compound & space group & system & measured & functional & remark & calculated band gap [eV] \\
\hline
PrH3 & Fm-3m & - & - & r2SCAN meta-GGA & 4f levels left out & 0.00 \\
Ag5H4F & R-3m & - & - & HSE06 hybrid DFT & - & 0.81 \\
POCl3 & Pmn2_1, #31 & at 3 GPa & - & GW (G₀W₀@HSE06) & - & 8.45 \\
Sr5ZnGa6S15 & Ama2 & - & - & HSE06 hybrid DFT & - & 3.61 \\
Ti2RhPtGe2 & P-6m2, #187 & - & - & HSE06 hybrid DFT & - & 0.00 \\
Zn2TeS & P-4m2, #115 & - & ZnS0.5Te0.5 (alloy): band gap 2.36 eV & HSE06 hybrid DFT & - & 1.93 \\
CdZn2Se3 & Cc, #9 & - & - & HSE06 hybrid DFT & - & 2.07 \\
GaAlO3 & Cm, #8 & - & GaAlO3 (alloy, R-3c): band gap 6.45 eV (film, XPS energy-loss onset) & HSE06 hybrid DFT & - & 4.97 \\
RbCeMnS3 & Cmcm, #63 & - & - & HSE06 hybrid DFT & - & 3.07 \\
delafossite RhPdO2 & - & - & band gap 0 eV (metallic, no gap) & HSE06 hybrid DFT & - & 0.00 \\
NaLi2IBr2 & Cmc2_1, #36 & - & - & HSE06 hybrid DFT & - & 5.36 \\
Sc3TiCo4 & Im-3m, #229 & - & - & r2SCAN meta-GGA & - & 0.00 \\
Zr2N2Te & Immm & +1% biaxial strain in the (001) plane & - & HSE06 hybrid DFT & - & 0.99 \\
AgYPo2 & R-3m, #166 & - & - & TASK & - & 1.57 \\
Ta2Mo3Ni & R-3m & on the lattice of Ta2V3Ni & - & HSE03+SOC & - & 0.00 \\
L1₂-ordered Pd3Ag & - & (111)-oriented surface, 9.0 Å film & - & HSE06 hybrid DFT & - & 0.00 \\
CaSb2SnO6 & R3 & +1.5% shear strain between [1-100] and [0001] & - & rev-vdW-DF2 & - & 3.11 \\
germanium phosphide & R-3m, #166 & - & GeP (C2/m): band gap 0.9 eV & HSE06 hybrid DFT & - & 0.25 \\
Cu2HgIn2Se5 & Cm, #8 & - & - & N12-SX & - & 0.35 \\
Th(AsO4)Br & C2/m, #12 & - & - & HSE06 hybrid DFT & - & 4.44 \\
CeGd4N5 & I4/m & - & - & r2SCAN meta-GGA & - & 0.00 \\
VWB2 & Amm2, #38 & - & - & DFT-LDA & - & 0.00 \\
C18H22Al2O4Se2 & P-1, #2 & at 4 GPa & - & rVV10 & - & 3.21 \\
KSn3As3 & Pnma, #62 & - & - & r2SCAN+rVV10 & - & 0.62 \\